Simulation summary

Q: What does r²SCAN give for monoclinic Ta2Nb3Mo2 intermetallic in C2/m?
A: The volume is 17.3 Å³ per atom.

Task: estimate the GGA-PBEsol result for rock-salt scandium monoselenide.
Answer: volume 19.6 Å³ per atom
When it is measured, the volume is 20.09 Å³/atom (diffraction).

Q: What does r²SCAN give for orthorhombic Y6Zn2In intermetallic in Immm?
A: The volume is 27.6 Å³ per atom.

Task: estimate the r2SCAN+SOC result for orthorhombic NbRuAl intermetallic in Cmcm.
Answer: volume 15.8 Å³ per atom

Q: What does LDA give for monoclinic CaAs2O6 in C2/m?
A: The volume is 13.9 Å³ per atom.

Q: What does r²SCAN give for rhombohedral RuPt2Al4 intermetallic in R-3m (uniaxially strained by -1% along [0001])?
A: The volume is 15.0 Å³ per atom.

Q: What does r²SCAN give for orthorhombic CoNiIn6 intermetallic in Pmn21?
A: The volume is 20.8 Å³ per atom.

Task: estimate the r2SCAN+rVV10 result for trigonal rubidium terbium cadmium bromide RbTbCdBr6 in P-31c.
Answer: volume 36.3 Å³ per atom

Q: What does r2SCAN+rVV10 give for a disordered solid solution of CuGaTeS in I-42d?
A: The volume is 22.4 Å³ per atom.

Q: What does r²SCAN give for orthorhombic CoNiZn4 intermetallic in Cmmm?
A: The volume is 14.6 Å³ per atom.

Task: estimate the r2SCAN+rVV10 result for AsP in R3m.
Answer: volume 19.1 Å³ per atom

Q: What does HISS give for monoclinic CsSnH2Br in Cm?
A: The volume is 29.9 Å³ per atom.

Q: What does HSE give for trigonal Ca5Sb4O15 in P-3c1?
A: The volume is 12.3 Å³ per atom.

Task: estimate the r2SCAN+D4 result for monoclinic C3H6Te in P21/c.
Answer: volume 11.3 Å³ per atom

Task: estimate the CHGNet 0.3.0 (machine-learned potential) result for orthorhombic In3AlAs3Sb in Pmm2 (at 1.5 gigapascals) (remark: doubtful: it relaxed to a cell whose proportions differ from the given one's by over 8%).
Answer: volume 28.1 Å³ per atom

Task: estimate the r²SCAN result for spinel cadmium gallate.
Answer: volume 11.4 Å³ per atom

Q: What does r²SCAN give for Sr2YCu3O7 in Pmmm?
A: The volume is 12.4 Å³ per atom.

Q: What does r²SCAN give for tetragonal tantalum iron arsenide Ta4FeAs in P4/mcc?
A: The volume is 16.3 Å³ per atom.

Task: estimate the r²SCAN result for monoclinic Th2C2Se in C2/c.
Answer: volume 20.1 Å³ per atom

Q: What does r²SCAN give for orthorhombic In5GaSn2 intermetallic in Pbam?
A: The volume is 25.6 Å³ per atom.

Task: estimate the r²SCAN result for orthorhombic barium carbonate in Pmmn.
Answer: volume 13.3 Å³ per atom
In the lab, BaCO3 (Pnma) shows a volume of 15.23 Å³/atom (298 K, diffraction).

Q: What does r²SCAN give for monoclinic sodium erbium yttrium sulfide Na2ErYS4 in P2/m?
A: The volume is 22.4 Å³ per atom.

Task: estimate the r2SCAN+rVV10 result for Be18Zr19Te18 in Amm2 (no spin).
Answer: volume 21.6 Å³ per atom

Task: estimate the r²SCAN result for NaAg5Si3O9 in P212121.
Answer: volume 13.6 Å³ per atom